compound	symmetry	system	functional	remark	static permittivity	lab value
AlKO8Se2	C2/m, no. 12	-	PBEsol	-	7.1	-
Ba2O5Te2	Pm, no. 6	-	r2SCAN	-	11.0	-
Hf3O8Sn	P2, no. 3	-	r2SCAN	-	18.6	Hf3O8Sn (alloy, Pbcn): static permittivity 13 (dielectric measurement)
Co2MgO8V2	C2/m, no. 12	-	r²SCAN+U and HSE06	-	9.4	Co2MgO8V2 (phase not stated): static permittivity 9.5 (ceramic, microwave frequency, sintered at 900 C)
CdMgSe2	P-4m2, no. 115	(100) in-plane biaxial strain of +0.75%	PBEsol	doubtful	9.0	-
rock-salt YbS	Fm-3m	-	B3LYP	-	13.8	static permittivity 9.5
F6HfIn2	P-3m1, no. 164	-	r²SCAN and r²SCAN+rVV10	-	29.4	-
AsBeK2PRb2	R3m, no. 160	uniaxial strain ∥ [11-20]: -1%	PBEsol	doubtful	8.5	-
K2NiF4-type Ba2O4Sn	-	(001) in-plane biaxial strain of +0.8%	PBEsol	-	21.2	-
NaBS2	R-3c	-	r2SCAN	-	8.8	-
AlCs2F6Na	Fm-3m, no. 225	-	GAM	-	7.7	-
Ba3CrO6	Cmc21	-	r2SCAN	-	11.2	-
P2SbSe6Tl	P21, no. 4	-	r²SCAN and r²SCAN+rVV10	-	19.5	-
Ba2O6SnTi	Fm-3m, no. 225	(001) in-plane biaxial strain of -0.75%	PBEsol	-	29.8	-
grumiplucite (Bi2HgS4)	-	-	r²SCAN and r²SCAN+rVV10	-	44.9	-
AgCr2O8Y	I-4, no. 82	-	r2SCAN	-	14.5	-
S3Ti	Cmcm, no. 63	-	r²SCAN and r²SCAN+rVV10	-	13.3	-
CrO4U	Pbcn, no. 60	-	r²SCAN+U and HSE06	-	15.9	-
Cr2O9Sr3Ti	C2, no. 5	-	r²SCAN+U and PBEsol+U	-	74.6	-